Computed values

kotulskite (palladium monotelluride) (PdTe), (0001)-plane biaxial strain: +0.5% | PBEsol+DMFT | electronic heat capacity coefficient γ 2.748 mJ/(mol K²) [experimental value: PdTe (P63/mmc): Sommerfeld coefficient = 6.3 mJ/(mol K²) (below 10 K, from the heat capacity, on a polycrystal)]
FeB₂ (iron diboride) (Pmmn) | PBEsol+DMFT | electronic heat capacity coefficient γ 2.391 mJ/(mol K²)